## (110)-oriented LaAlTcO5 surface [C2/c]
r2SCAN results
surface energy σ: 1.32 J m-2

## Ca3WO6 [P21/c]
r²SCAN+rVV10, corrected for spin-orbit coupling results
heat of formation: -3.10 eV per atom
observed: formation enthalpy -2930.5 kJ/mol, or -3.0372 eV/atom (298 K)

## Sc4Ru3Ag [R-3m]
r2SCAN results
resistivity × MFP, worst axis: 14.7 ×10⁻¹⁶ Ω m²

## Cu2MgI4 [I-42m]
HISS results
theoretical E_gap: 3.88 eV

## Cd3BeSe4 [P-43m], Se vacancy
DD-RSH-CAM results
ε(+2/0) − E_v: 1.31 eV
E_c − ε(+2/0): 1.29 eV

## Ca3TeC3 [P-6m2]
MGGAC results
strong-absorption onset (α = 10 μm⁻¹): 2.466 eV
power reflection coefficient at 589 nm: 21.74 %
589 nm refractive index: 2.747
extinction coefficient at 589 nm: 0.003
193 nm refractive index: 2.310
extinction coefficient at 193 nm: 1.338

## MnFe2GaN [C2/m]
r2SCAN results
shortest Fe–N bond length: 1.93 Å
shortest Mn–N bond length: 1.94 Å
shortest Mn–Ga bond length: 2.68 Å

## Ca2TiWO6 [P-1]
HSE06 results
theoretical E_gap: 0.27 eV

## Fe3Sn [P63/mmc], under biaxial strain of +1% in the (10-10) plane
r2SCAN results
total magnetic moment per atom: 2.00 Bohr magnetons per atom
observed: Fe3Sn (P63/mmc): net moment 1.7 μB/atom (at 2 K, by SQUID magnetometry, on a single crystal)

## Sr3AuZn [Pmmn]
r2SCAN results
number of electrons in occupied 5d states per Au atom: 9.9
mean energy of the filled gold 5d states measured from the Fermi level: -4.72 eV
number of electrons in occupied 3d states per Zn atom: 10
mean energy of the filled zinc 3d states measured from the Fermi level: -7.40 eV

## LaPtSn3 [P21/m]
r2SCAN results
shortest Pt–Sn bond length: 2.62 Å
shortest La–Sn bond length: 3.18 Å

## Ag2BeSnSe4 [I-4], Se-site vacancy
DD-RSH-CAM results
remark: further charges may be stable
ε(+2/+1) − E_v: 0.20 eV
E_c − ε(+2/+1): 1.57 eV
ε(+1/0) − E_v: 0.29 eV
E_c − ε(+1/0): 1.48 eV

## Zr8LiPdAg2 [I4/mmm], +3% shear deformation between [100] and [001]
OFR2 results
mean density of states in a window of roughly ±0.4 eV centred on E_F: 0.746 states/eV per atom

## Tl2BaMo2O8 [R-3m]
r2SCAN results
theoretical E_gap: 3.94 eV

## SrZnSnF6 [P312]
r2SCAN results
electron effective mass m_n* (density of states): 0.70 m_0
N_c at 300 K: 1.5e+19 cm^-3
energy separation between the two lowest conduction bands: 1.70 eV
m_h: 1.4 m_0
density of states effective mass of holes: 2.0 m_0
valence-band effective DOS at 300 K: 7.3e+19 cm^-3

## CsKPaCl6 [P-31c]
r²SCAN+rVV10 results
total magnetic moment per atom: 0.11 Bohr magnetons per atom

## LiGdP2S6 [P-1]
r2SCAN results
saturation magnetisation μ_0M_s: 0.36 T

## ordered TiFeRhIn0.5Al0.5 [P-4m2]
r2SCAN results
interband part of Im ε(ω) at a photon energy of 3 eV: 19
interband part of Im ε(ω) at a photon energy of 5 eV: 9.4

## CeHf2ON3 [Pnma]
HSE06 results
theoretical lowest direct bandgap: 1.32 eV
theoretical SOC-corrected band gap: 1.27 eV

## Tl2PtBr5Cl [I4mm]
r2SCAN results
remark: doubtful
directionally averaged hole effective mass (harmonic mean): 1.149 m_0

## KTlTa2Te2O12 [Imm2]
HSE06 results
theoretical lowest direct bandgap: 4.68 eV
ρ_calc: 6.47 g/cm^3
energy above the convex hull of competing phases: 0 meV per atom

## Cd2MnICl5 [Cm]
r²SCAN+rVV10 results
volume: 26.5 Å³ per atom

## Cs3K2UO6 [C2/m]
HSE06 results
theoretical lowest direct bandgap: 0.88 eV

## LaNi3GaB [P6/mmm]
r2SCAN results
absorption cross section per particle volume (C_abs/V) for a small sphere immersed in water, 400 to 700 nm: 16 μm²/μm³
absorption cross section per particle volume (C_abs/V) for a small sphere immersed in water, 700 to 1350 nm: 7.7 μm²/μm³